In2CrTe4 in I4/m was studied in DFT (r2SCAN), where its ρ equals 5.37 g cm⁻³, its energy above the convex hull of competing phases equals 74 meV per atom and its atomization energy per atom equals 2.87 eV atom⁻¹.
GaScN2 in P3m1 (on the lattice of GaAlN2) was studied in DFT (LDA), where its calculated minimum direct energy gap equals 3.091 eV.
Within r2SCAN+rVV10, Mg3SbAs in P3m1 is found to have a total magnetic moment per atom of 0.00 μB per atom.
AuAlO2 in R-3m was studied in DFT (r2SCAN), where its ρ equals 9.55 g cm⁻³, its energy above the convex hull of competing phases equals 14 meV per atom and its atomization energy per atom equals 5.26 eV atom⁻¹.
NiSiTe in F-43m was studied in DFT (r2SCAN), where its total magnetic moment per atom equals 0.00 μB per atom.
RhH2 (rhodium dihydride) in P-3m1 was studied in the learned potential PET-MAD, at its own relaxed structure and not DFT's, where its volume V after geometry optimisation with a machine-learned force field equals 6.76 Å3/atom, its formation energy from a machine learning potential at its own optimized geometries equals 0.126 eV atom⁻¹ and its formation energy with respect to competing phases, with relaxations and energies from the same ML interatomic potential equals 126 meV per atom.
Lu in P63/mmc (+3% biaxial strain in the (0001) plane) was studied in MACE-MPA-0 (machine-learned potential), where its V/N equals 30.0 Å3/atom. Experimentally, unstrained Lu (P63/mmc) has a volume of 29.50 Å³/atom (diffraction).
antiperovskite Y3InC was studied in DFT (r2SCAN), where its ρ equals 5.49 g cm⁻³, its atomization energy per atom equals 5.17 eV atom⁻¹ and its density of states at the Fermi level equals 0.07 per eV per atom.
HfSiC2 in R3m (-1% uniaxial strain along [0001]) was studied in optB88-vdW, where its calculated bandgap energy equals 1.34 eV.
CoMoO(PO4) in Pnma was studied in r2SCAN+U, where its total magnetic moment per atom equals 0.00 μB per atom.
cubic ruthenium diselenide was studied in r2SCAN+rVV10, where its V/N equals 17.6 Å3/atom. Measurements on it find a volume of 17.42 Å³/atom (diffraction).
KCu3Te2 in C2/m was studied in an independent-particle absorption spectrum (r2SCAN+rVV10, shifted to HSE06's gap), where its birefringence at a wavelength of 589 nm equals 0.518, its refractive index at 589 nm equals 3.47 and its calculated blueshift of the optical absorption onset from the electronic band gap equals 0.45 eV.
FeReF7 in Cm was studied in r2SCAN+U, where its V/N equals 13.8 Å3/atom.
Mg3Zn3SSe5 in Cm (1 + 1 superlattice) was studied in DFT (r2SCAN), where its ρ equals 4.036 g cm⁻³, its mean nearest-neighbor separation equals 2.457 Å, its length of lattice vector a equals 21.12 Å, its length of lattice vector b equals 4.066 Å, its c equals 6.670 Å and its lattice angle β of the conventional cell equals 90.02 °.
Within DFT (r2SCAN), U5Si2P2 in Cmce is found to have a ρ of 10.62 g cm⁻³, an atomization energy per atom of 5.50 eV atom⁻¹ and a density of states at the Fermi level of 1.02 per eV per atom.
Within HSE06@PBE, SrMg2N2 in P-3m1 (-0.8% uniaxial strain along [11-20]) is found to have a calculated minimum direct energy gap of 2.987 eV.
Within DFT (LDA), BaMg2Sb2 in P-3m1 is found to have a calculated bandgap energy of 0.75 eV.
Tl2TeBr6 in Fm-3m was studied in r2SCAN, of the electrons alone, where its double refraction equals 0.000 and its refractive index equals 2.261.
LiMgGa in P63/mmc was studied in DFT (r2SCAN), where its ρ equals 3.19 g cm⁻³, its energy above the convex hull of competing phases equals 55 meV per atom, its atomization energy per atom equals 2.25 eV atom⁻¹ and its density of states at the Fermi level equals 0.32 per eV per atom.
Within rev-vdW-DF2, α′-Ag3In in Pm-3m (at 2.5 GPa) (remark: doubtful) is found to have a mean density of states in a window of roughly ±0.2 eV centred on E_F of 0.286 states/eV per atom.
Ba2PI in R-3m was studied in PET-OMAD-S (machine-learned potential), where its V/N equals 39.0 Å3/atom.
AgFePdF6 in Pmma was studied in r2SCAN+U, where its total magnetic moment per atom equals 0.00 μB per atom.
Within r2SCAN with the coupling to phonons, Th4C3N in Pm-3m is found to have a linear specific heat coefficient at the r2SCAN level of 12.21 mJ/(mol K²).
γ-titanium aluminide was studied in EAM (force field), where its lowest optical-branch frequency at the BZ center (negative for an imaginary mode) equals 272.3 cm⁻¹.